DFT results

DFT (r2SCAN) run on Hf9Zr4Fe23 [C2/m] finished: mass density = 10.05 g/cc, energy relative to competing phases = 34 meV atom⁻¹, cohesive energy per atom = 5.40 eV per atom, Fermi-level density of states = 0.57 per eV per atom
PET-MAD-S 1.6 (machine-learned potential) run on TaSiC2 [P3m1] finished: minimum optical phonon frequency ω_min at the Γ point (imaginary modes negative) = 181.0 1/cm
PBEsol+D3 run on LiCdAs [F-43m], in the LiZnAs lattice finished: theoretical direct band gap = 0.724 eV
DFT (PBEsol) run on CdTe, -1% axial strain in the [111] direction finished: theoretical E_g = 0.61 eV; vs experiment: unstrained CdTe (F-43m): band gap 1.5 eV (bulk)
PBE+D3(BJ) run on ordered Hf₀.₅Zr₀.₅Se₂ [C2/m], 2D form, 2-layer finished: cleaving energy = 0.46 J/m²
DFT (PBE) run on Ba₁₃Pd₂Bi₂ [Immm] finished: magnetic moment per atom = 0.00 μB/atom
DFT (PBEsol) run on BaCdSnH₂ [P3m1], neutral Sn(Cd), 40-atom supercell, referenced to the pure elements finished: ΔE_f = 0.59 eV
hybrid DFT (HSE06) run on CdGa2Te4 [I-42m] finished: theoretical direct band gap = 1.23 eV
RPBE run on ordered K₀.₅Na₀.₅Cl [Imma], compare: mixture finished: RPBE band gap = 4.85 eV
PBE+D3(BJ) run on SnVS₄ [P-6m2] finished: mass density = 4.362 g/cc, nearest-neighbor distance averaged over all atoms = 2.484 angstrom, cell parameter a = 3.390 angstrom, c = 11.39 angstrom, average distance from the Sn site to its 6 nearest neighbors = 2.558 angstrom
r2SCAN+rVV10 run on LaSbO₂I₂ [Cm] finished: magnetic moment per atom = 0.00 μB/atom
r2SCAN+rVV10 run on CuNbS₃ [P2₁/m] finished: exfoliation energy = 20.6 meV Å⁻²
G0W0@HSE06 run on ordered Ga₀.₅Al₀.₅Sb [P3m1], start: HSE06 finished: smallest direct quasiparticle gap from G0W0 on top of HSE06 = 1.12 eV, G0W0 offset of the lowest direct gap above the band gap (HSE06 starting point) = 0.00 eV
PBE force theorem, Monte Carlo run on Mn₂Fe₂Co₃Ni [P4/mmm], transition: Curie finished: force-theorem Curie point = 1564 K
PET-OMat-S (machine-learned potential) run on NiCuAl₃ [P3m1] finished: Voigt–Reuss–Hill shear modulus = 78.50 GPa, polycrystalline Young's modulus (Hill) = 193.3 GPa, elastic stiffness coefficient c11 = 221.8 GPa, elastic stiffness coefficient c12 = 77.10 GPa, elastic stiffness coefficient c13 = 51.64 GPa, elastic stiffness coefficient c33 = 274.4 GPa
SevenNet-l3i5 (machine-learned potential) run on ordered Mg₁.₅Cd₀.₅NiTe₃ [Pm] finished: K_0 = 37 GPa
r2SCAN+U+rVV10 run on Cs₂VBr₆ [I4/mmm] finished: formation energy = -1.45 eV per atom
PBE0@PBE run on fluorite CaF₂, (001)-plane biaxial strain: +4.5%, cell clamped out of plane finished: theoretical E_g = 9.59 eV; vs experiment: unstrained CaF2 (Fm-3m): band gap 11.8 eV
DFT (r2SCAN) run on ordered Sc₀.₂₅In₀.₅Ga₀.₂₅N [C2/m] (remark: doubtful) finished: hole effective mass (harmonic mean over directions) = 0.702 m0
HSE06, of the electrons alone, at long wavelengths run on FrLaO2 [P3121] finished: refractive index anisotropy (Δn) = 0.030, refractive index (RI) = 1.778
r2SCAN+rVV10 run on ordered BaMg₀.₅Hg₁.₅Bi₂ [P-4m2] finished: theoretical E_g = 0.00 eV
DFT (PBE) run on KCl finished: Voigt–Reuss–Hill shear modulus = 9.32 GPa, polycrystalline Young's modulus (Hill) = 23.53 GPa, elastic stiffness coefficient c11 = 36.96 GPa, elastic stiffness coefficient c12 = 6.32 GPa, elastic stiffness coefficient c44 = 6.60 GPa, Γ-point frequency of the computational cell's topmost phonon branch = 138.1 1/cm; vs experiment: shear modulus 10.2 GPa (polycrystal, 99% dense), Young's modulus 24.25 GPa (NaCl structure, polycrystal, 298 K, Voigt-Reuss-Hill average of single-crystal constants, from single-crystal elastic constants), C11 40.5 GPa (sylvite, single crystal, 298 K), C12 6.9 GPa (sylvite, single crystal, 298 K), C44 6.3 GPa (cubic, single crystal)
DFT-LDA run on Li₃BN₂ [C2/m] finished: mean atomic volume = 8.7 Å³ per atom; vs experiment: Li3BN2 (P42/mnm): volume 9.45 Å³/atom (diffraction)
DFT (PBE) run on Pd, -3% isotropic strain within the (001) plane finished: DOS within ~0.2 eV of E_F = 2.110 states/eV per atom, avg. Fermi velocity v_F = 2.912 10⁵ m/s, ħω_p (directional average) = 7.238 eV, intraband plasma frequency ω_p (E ∥ ab) = 7.341 eV, free-carrier plasma energy in the c direction = 7.027 eV, product of resistivity and electron mean free path, averaged over directions = 4.176 10⁻¹⁶ Ω m²; vs experiment: unstrained Pd (Fm-3m): plasma energy 5.46 eV (Drude fit by eye to infrared optical constants), plasma energy 6.5 eV (crystalline, Drude fit), plasma energy 5.67 eV (from infrared Drude fit, optical)